DFT results

With DFT (r2SCAN), we obtain for Sn2Pd3S2 (I213) a reflectance (λ = 450 nm) of 43 %, a reflectance (λ = 550 nm) of 41 %, a reflectance (λ = 633 nm) of 48 % and a reflectance (λ = 650 nm) of 49 %. With hybrid DFT (HSE06), we obtain for β-PbCsBr3 a length of lattice vector a of 8.272 angstrom, a c-axis length of 6.034 angstrom, a ρ of 4.663 g/cc, a mean NN distance of 3.158 angstrom, a shortest Cs–neighbor distance in the first coordination shell of 3.747 angstrom and a distance from Cs to its farthest first-shell neighbor of 4.136 angstrom. As measured, PbCsBr3 (orthorhombic, Pnma) has a density of 4.86 g/cm³. Calculations on Bi2(SO4)3 (P21/c) with DFT (r2SCAN) yield a mh* (∥ b) of 3.2 m0, an effective mass of holes at 14° to the bc-plane normal of 4.5 m0 and a hole eff. mass (14° from c) of 14 m0. Calculations on HfLa2N2Se2 (I4/mmm) with HSE06+SOC yield a σ/τ (undoped, 900 K) of 0.00034 ×10¹⁸ per Ω m s. With r2SCAN+U, we obtain for MnBaSi3O9 (P-6c2) an elastic modulus c11 of 213 GPa, an elastic modulus c12 of 77.0 GPa, an elastic modulus c13 of 89.9 GPa, an elastic modulus c33 of 236 GPa and an elastic modulus c44 of 68.1 GPa. Calculations on CdCu4Ca (F-43m) with hybrid DFT (HSE06) yield a ν_VRH of 0.320, a longitudinal sound speed in the polycrystalline material of 4.103 km/s, a transverse acoustic velocity vT in polycrystalline form of 2.112 km/s and an elastic Debye temperature θD of 278.4 K. With HSE06+SOC, we obtain for CuLaBaSe3 (Cmcm) a ratio of a-axis electrical conductivity to relaxation time at 900 K without doping of 6.9e-05 ×10¹⁸ per Ω m s, an undoped conductivity σ along lattice vector b divided by scattering time τ at 900 K of 4e-05 ×10¹⁸ per Ω m s and an intrinsic electrical conductivity in the c direction divided by the relaxation time at 900 K of 3.3e-05 ×10¹⁸ per Ω m s. With PET-OMAD-S (machine-learned potential), we obtain for Al5GaN5Sb (R3) a bulk modulus K of 139 GPa. Calculations on N on Sb's site in Ti2Pd2AlSb (I-42d) (in the growth that favours it most) with r2SCAN with HSE06 band edges (remark: further charges may be stable) yield a formation energy for EF in the middle of the band gap of 5.87 eV. With r2SCAN+rVV10, we obtain for MnRbTe2 (I-4m2) a formation energy of -0.73 eV/atom. With DFT (r2SCAN), we obtain for YPtP (P63/mmc) a nearest-neighbour Pt–P distance of 2.38 angstrom, a nearest-neighbour Y–P distance of 3.03 angstrom and a nearest-neighbour Y–Pt distance of 3.03 angstrom. Calculations on AuAgCl2 (C2/m) with hybrid DFT (HSE06) yield a theoretical band gap Eg of 3.33 eV. With r2SCAN+rVV10, we obtain for the hexagonal CoSn(10-10)/tetragonal AgGaS2(110) interface (remark: this method failed a lab check: work of separation) a separation work of 1.66 J/m^2. With DFT (r2SCAN), we obtain for Al7Ca (Fm-3m) a Re(ε) at 633 nm of -38 and an optical dielectric constant (imaginary part, 633 nm) of 34. Calculations on IrLaBa2 (R3m) with DFT (r2SCAN) yield a net spin moment with SOC of 0.17 μB per formula unit. With DFT (r2SCAN), we obtain for Cr3Ni12Ga (P4/mmm) an elastic modulus c11 of 265 GPa, an elastic modulus c12 of 159 GPa, an elastic modulus c13 of 163 GPa, an elastic modulus c33 of 264 GPa, an elastic modulus c44 of 141 GPa and an elastic modulus c66 of 143 GPa. With DD-RSH-CAM, we obtain for interstitial Cu in K3P6N11 (P4132) a transition level (-1/+1) above Ev of 5.41 eV. With DFT (r2SCAN), we obtain for Pd2PuLaAs2O2 (P4mm) a maximum sphere-projected spin moment of 4.35 Bohr magnetons. With DFT (r2SCAN), we obtain for PtIr3V2 (Cmmm) an elastic modulus c44 of 178 GPa, an elastic modulus c55 of 219 GPa and an elastic modulus c66 of 221 GPa. Calculations on AlBa3Sb3 (Cmce) with r2SCAN+SOC (remark: The undoped crystal's own electrons and holes change the coefficient by 10 μV/K or more up to 10¹⁸ per cm³ at 600 K and up to 10¹⁹ at 900 K, and the second set's often at heavier doping and lower temperature too. Those values hang on the gap, and on giving electrons and holes the same relaxation time. r2SCAN usually makes a gap too narrow. HSE06 gives these bands a gap of 0.80 eV) yield a S_undoped(600 K) with DOS scattering of -307 μV/K and a S_undoped(900 K) with DOS scattering of -244 μV/K. Calculations on Sn substituting for Zr in reidite (ZrSiO4) (I41/a) (1 in 8) with DSH yield a theoretical largest Eg near the Fermi energy of 6.341 eV and a theoretical energy gap between occupied and unoccupied states of 6.341 eV. Experimentally, undoped ZrSiO4 (I41/amd) has a band gap of 7.1 eV (estimate from synchrotron-excited luminescence spectra). Calculations on Bi2MgLa2 (I4/mmm) with DFT (r2SCAN) yield a shear elastic modulus of 27 GPa and a modulus of elasticity of 69 GPa. With DFT (r2SCAN), we obtain for Ni4EuB (P6/mmm) a lightness (L*) of 81, an a* coordinate in CIELAB color space of -2, a CIELAB yellow-blue coordinate b* of 4 and a chroma in the CIE L*a*b* colour space of 4. Calculations on the VZrS4(010) surface (Pc) (6.0 Å thin film) with hybrid DFT (HSE06) yield a surface electron affinity (EA) of 5.15 eV.